Simulation summary

We ran PBE on BaBiBS4 (space group No. 12) and found that its volume is 26.0 Å³/atom. In experiments on it, the volume is 24.76 Å³/atom (293 K, diffraction).
When ThP2 (space group No. 107) is calculated with r2SCAN, the volume is 22.5 Å³/atom.
We ran r2SCAN+rVV10 on Na2FeF4 (space group No. 65) and found that its volume is 13.7 Å³/atom.
We ran r2SCAN+rVV10 on bismuth selenoiodide (space group No. 59) and found that its calculated Kane energy at the minimum direct band gap is 2.73 eV and its calculated energy of the absorption threshold above the fundamental gap is 0.02 eV.